First-principles data

1. Er$_{3}$Pd$_{2}$B$_{14}$ (Cmmm): r2SCAN ρ$_{calc}$ 7.26 g/cc, DOS at the Fermi level 0.138 per eV per atom
2. L12 ZrRh3 (Pm-3m): isotropic Eliashberg theory in PBEsol superconducting critical temperature T$_{c}$ from the isotropic Eliashberg equations 0.3 K
3. LaV$_{2}$Ru$_{2}$Ge (Cmcm): r2SCAN+rVV10 formation enthalpy -0.63 eV atom⁻¹
4. ScAuC (P63mc): PBEsol lowest zone-center optical phonon frequency (negative if imaginary) 82.63 cm^-1
5. K$_{3}$PtAu$_{2}$ (Cmcm): r2SCAN+rVV10 net magnetization 0.00 μB per atom
6. AcPdSn (P-6m2): r2SCAN formation enthalpy -0.92 eV atom⁻¹
7. Al2GaP2As (I-4m2): HSE06@PBE calculated VBM–CBM gap 2.19 eV
8. L10 PtZn (P4/mmm), pressurized to 5 GPa: r2SCAN calculated VBM–CBM gap 0.00 eV
9. BaGaSiH (P3m1): PBEsol+D3 average volume per atom 19.7 A^3/atom; vs observed: volume 21.11 Å³/atom (diffraction)
10. ZrNbTe (P4/nmm): r2SCAN+rVV10 ρ$_{calc}$ 7.39 g/cc, E$_{coh}$ per atom 5.68 eV atom⁻¹, DOS at the Fermi level 0.86 per eV per atom
11. PbF$_{2}$ (P-3m1), start: r²SCAN: G0W0 from r2SCAN minimum direct band gap E$_{g}$ (G0W0 on r2SCAN) 5.37 eV, direct QP gap minus fundamental QP gap (G_0W_0 from r2SCAN) 0.97 eV; vs observed: PbF2 (CaF2 type, Fm-3m): band gap 5.0 eV (approximate)
12. Fr$_{2}$ZrAs$_{2}$ (Cmc2$_{1}$): HSE06 calculated direct gap E$_{g}$^dir 0.58 eV
13. RbMn$_{4}$S$_{4}$Cl (Cmmm): PBE ρ$_{calc}$ 2.91 g/cc, energy relative to competing phases 55 meV/atom, E$_{coh}$ per atom 3.84 eV atom⁻¹
14. hcp Sc (P63/mmc), at 1.5 GPa: PBEsol relative volume change -2.448 %
15. ZrCl, 2D slab, double layer, interlayer rotation 180°, Cl at the Zr top site: LDA interlayer binding energy of the bilayer 0.199 J m-2
16. Hg$_{3}$CdSe (P4/nmm): r2SCAN+rVV10 minimum ħω_p over polarizations 2.22 eV, solar absorptance of a flat surface 53 %, plasmonic FOM (−Re ε/Im ε) at 633 nm 0.00, reflectance R at λ = 633 nm 34 %
17. LiBe$_{2}$F$_{5}$ (P2$_{1}$): r2SCAN electronic contribution to the dielectric constant 1.79, frequency of the lowest Γ-point optical mode 46 cm^-1, maximum zone-center phonon frequency with LO-TO splitting 991 cm^-1, total bandwidth of hyperbolic dispersion 290 cm^-1, ω$_{min}$ of the polar optical modes 350 cm^-1
18. Ni4H3 (I-42m): r2SCAN net magnetization 0.00 μB per atom
19. 2H-SiC (P6$_{3}$mc): GW (G0W0 from PBE) calculated E$_{g}$^dir 4.995 eV; vs observed: SiC (3C, F-43m): smallest direct gap 6.0 eV (298 K)
20. Rh3Pt2Ge3 (Pbam), no spin: r2SCAN formation enthalpy -0.40 eV atom⁻¹
21. BiI$_{2}$Br (Pnma): r2SCAN+D3 average volume per atom 41.0 A^3/atom
22. Pd$_{2}$In (I4/mmm): r2SCAN formation enthalpy -0.50 eV atom⁻¹; vs observed: Pd2In (Pnma): formation enthalpy -181.2 kJ/mol, or -0.6261 eV/atom (powder, 320 K, liquid-tin solution calorimetry)
23. Sr2TeO5 (C2/m): PBE ρ$_{calc}$ 5.56 g/cc, E$_{coh}$ per atom 4.73 eV atom⁻¹
24. CoMn$_{2}$HF$_{5}$ (P2/m): r2SCAN+U ρ$_{calc}$ 4.00 g/cc, energy relative to competing phases 186 meV/atom
25. BaSr3S4 (Pm-3m): LDA (remark: doubtful: it includes the strain energy of another functional's geometry) enthalpy of mixing ΔH$_{mix}$ from the Fm-3m end members BaS and SrS 29.39 meV/atom
26. Nb2MoB (Cmcm): r2SCAN average volume per atom 14.2 A^3/atom
27. cubic ReO$_{3}$ (Pm-3m): PBEsol lowest zone-center optical phonon frequency (negative if imaginary) 362.1 cm^-1
28. W: r2SCAN density of states within about 0.4 eV of the Fermi energy 0.417 states/eV per atom, Drude plasma energy ħω_p averaged over directions 7.519 eV, ρ$_{0λ}$ averaged over transport directions 8.895 10⁻¹⁶ Ω m²; vs observed: plasma energy 6.4 eV; W (Im-3m): product of resistivity and mean free path 10.1 10⁻¹⁶ Ω m² (film, by Fuchs' model, Fuchs-Sondheimer fit of resistivity against thickness)
29. YP$_{12}$I$_{3}$ (P-1): r2SCAN+rVV10 formation enthalpy -0.38 eV atom⁻¹
30. NaInTe$_{2}$ (I-4m2): HSEsol calculated VBM–CBM gap 1.04 eV
31. In$_{2}$AlSb$_{2}$As(11-20) slab (P3m1), 8.9 Å thick: PBEsol surface ionization potential (IP) 4.84 eV
32. PdGeS$_{3}$ (C2/m): r2SCAN+rVV10 formation enthalpy -0.43 eV atom⁻¹